CeNiC2 [Amm2]
functional: DFT-r2SCAN
average volume per atom: 13.2 A^3/atom

Mo6IrAl [Pm-3]
functional: DFT-HSE06
average volume per atom: 15.0 A^3/atom

NiCo2Sn2 [P-6m2]
functional: DFT-r2SCAN
remark: not the ground state
average volume per atom: 15.5 A^3/atom

Cr5Rh [Cmmm]
functional: DFT-r2SCAN
average volume per atom: 13.4 A^3/atom

Pd3AuIn [C2/c]
functional: DFT-PBEsol
average volume per atom: 15.9 A^3/atom

romarchite (stannous oxide), -1% strain applied along the [110] axis
functional: optB88-vdW
average volume per atom: 19.1 A^3/atom
experimental value: unstrained SnO (P4/nmm): volume 17.48 Å³/atom (diffraction)

Mo2W2Se7S [Cm]
functional: DFT (LDA)
average volume per atom: 19.3 A^3/atom

Be3ZnPo4 [Pmn21]
functional: HSE06+D3
average volume per atom: 25.1 A^3/atom

La2Rh2In [Immm]
functional: DFT-r2SCAN
average volume per atom: 23.5 A^3/atom

Ba3Au4Sn4 [Immm]
functional: DFT-r2SCAN
average volume per atom: 29.2 A^3/atom

Zr2Ge [P4/nmm]
functional: DFT-PBEsol
average volume per atom: 19.5 A^3/atom

K3ErY2Se6 [C2/m]
functional: r²SCAN+rVV10
average volume per atom: 28.3 A^3/atom